Simulation summary

DFT-r2SCAN predicts that Ce3ONSe2 (C2/m) has a magnetic moment on the nitrogen atom of -0.05 μB.
r2SCAN+U predicts that BaInNpBr6 (P-31c) has a magnetic moment on the neptunium atom of 3.77 μB.
DFT-r2SCAN predicts that Hf2VPt (P4/mmm) has a magnetic moment on the hafnium atom of -0.03 μB and a magnetic moment on the vanadium atom of 1.82 μB.
DFT-r2SCAN gives Ba2YHfO6 (Fm-3m) a magnetic moment on the oxygen atom of 0.17 μB.
DFT-r2SCAN predicts that Nb2Cu3Al (P63/mmc) has a magnetic moment on the niobium atom of 0.55 μB and a magnetic moment on the copper atom of 0.07 μB.
r2SCAN+U predicts that Tl2InPuBr6 (P21/c) has a magnetic moment on the plutonium atom of 4.81 μB.
DFT-r2SCAN gives AcRhSbO6 (P-31c) a magnetic moment on the rhodium atom of 0.51 μB.
DFT-r2SCAN gives La2HfFe9 (R-3m) a magnetic moment on the lanthanum atom of -0.37 μB and a magnetic moment on the hafnium atom of -0.59 μB.
DFT-r2SCAN predicts that Ba5(AsO4)3S (P21/m) has a magnetic moment on the sulfur atom of 0.76 μB.
DFT-r2SCAN gives Co2Pt3Cu (P4/mmm) a magnetic moment on the cobalt atom of 2.22 μB and a magnetic moment on the copper atom of 0.04 μB.
r2SCAN+U gives Ca3NiMnO6 (R-3c) a magnetic moment on the nickel atom of -1.66 μB, a magnetic moment on the manganese atom of 2.58 μB and a magnetic moment on the oxygen atom of -0.04 μB. Measurements on it find an ordered moment of 1.4 μB (for Ni, neutron powder diffraction) and an ordered moment of 2.2 μB (for Mn, neutron powder diffraction).
DFT-r2SCAN gives Li2Np3PuS6 (C2/m) a magnetic moment on the plutonium atom of 5.00 μB.
DFT-r2SCAN gives K2LiZn3F12 (R-3m) a magnetic moment on the zinc atom of 0.29 μB.
r2SCAN+U+rVV10 gives RbCoSbCl6 (P312) a magnetic moment on the cobalt atom of 2.69 μB and a magnetic moment on the chlorine atom of 0.03 μB.
DFT-r2SCAN gives LaCeSe2F2 (P4mm) a magnetic moment on the cerium atom of 0.97 μB.
r2SCAN+rVV10 predicts that RaCrAsO (P4/nmm) has a magnetic moment on the chromium atom of 3.26 μB, a magnetic moment on the arsenic atom of -0.26 μB and a magnetic moment on the oxygen atom of 0.26 μB.